Calculated properties

RbLaO2 (R-3m) / GGA-PBEsol / lowest optical phonon at the zone centre (negative if imaginary): 61.64 cm⁻¹ / mean lattice thermal conductivity at 300 K: 4.488 W/(m K) / lattice thermal conductivity across the c axis at 300 K: 5.603 W/(m K) / lattice thermal conductivity along the c axis at 300 K: 2.256 W/(m K) / mean lattice thermal conductivity at 300 K with a single isotope of each element: 4.508 W/(m K)
half-Heusler TiPtSb / r²SCAN / volume: 20.2 Å³/atom
Fe4RuRh3 (Im-3m) / r²SCAN / largest atomic moment: 3.45 μB / magnetisation: 1.98 T / size of the spin polarisation at Fermi level: 53 % / lead of parallel spins over the best other order: 47.2 meV per magnetic atom
LiMnSe2 (P-6m2) / r²SCAN / spin polarisation of the current: 77 % / lowest plasma frequency of any direction: 2.03 eV / highest plasma frequency of any direction: 4.80 eV / resistivity times mean free path: 26.0 10⁻¹⁶ Ω m² / resistivity times mean free path, along the best axis: 14.1 10⁻¹⁶ Ω m² / resistivity times mean free path, along the worst axis: 45.4 10⁻¹⁶ Ω m²
Nd2VO4(PO4) (Pc), temperature: 300 / r²SCAN / lattice thermal conductivity in its best direction at 300 K by the Boltzmann equation in r2SCAN: 2.65 W/(m K) / mean lattice thermal conductivity with one isotope of each element at 300 K by the Boltzmann equation in r2SCAN: 2.31 W/(m K) / share of the heat-carrying phonons' scattering that is by four-phonon collisions at 300 K by the Boltzmann equation in r2SCAN: 8 % / free path beyond which half of the heat is carried at 300 K by the Boltzmann equation in r2SCAN: 20.7 nm / lattice thermal conductivity along a at 300 K by the Boltzmann equation in r2SCAN: 2.11 W/(m K) / lattice thermal conductivity along b at 300 K by the Boltzmann equation in r2SCAN: 2.15 W/(m K)
Mg3CdTe4 (P-43m) / GGA-PBEsol / computed band gap: 1.81 eV; vs observed: Mg3CdTe4 (alloy, F-43m): band gap 2.8 eV (film)
Li4GeO4 (P-43m) / r²SCAN / density: 3.36 g/cm³ / energy above competing phases: 136 meV/atom / cohesive energy: 4.41 eV/atom
HgTeI (P21/c) / r²SCAN+rVV10 / density: 7.05 g/cm³ / energy above competing phases: 98 meV/atom / cohesive energy: 1.72 eV/atom
Mn2B6O11 (P4bm) / r²SCAN+U / largest atomic moment: 4.28 μB / magnetisation: 0.00 T / lead of parallel spins over the best other order: -15 meV per magnetic atom
K2Te (Fm-3m), biaxial ε∥ = -1%, (001) plane / PET-MAD-S 1.6 (machine-learned potential) / energy relative to the unstrained cell: 0.833 meV/atom / mean in-plane stress, positive in tension: -0.288 GPa
cubic V3Si / GGA-PBEsol / density of states within about 0.2 eV of the Fermi level: 1.489 states/eV per atom / shear modulus (Hill average): 41.97 GPa / Young's modulus (Hill average): 118.0 GPa / elastic constant C11: 247.2 GPa / elastic constant C12: 189.6 GPa / elastic constant C44: 54.07 GPa; vs observed: Young's modulus 213 GPa (ultrasonic), C11 287.3 GPa (A15, single crystal, 298 K), C12 151 GPa (single crystal, 77 K, ultrasonic), C44 81 GPa (300 K)
Zr2NbC2N (P-3m1) / PET-OMAD-S (machine-learned potential) / lowest optical phonon at the zone centre (negative if imaginary): 144.3 cm⁻¹
BiSbO3 (Pna21) / r²SCAN / energy of formation: -1.36 eV/atom
YCoB2 (Pnma) / r²SCAN / volume: 11.4 Å³/atom
BaPbF4 (P4/mmm) / r²SCAN / volume: 18.5 Å³/atom
Rb7NbAs4 (Pmn21) / r²SCAN+rVV10 / density: 3.87 g/cm³ / energy above competing phases: -28 meV/atom / cohesive energy: 2.67 eV/atom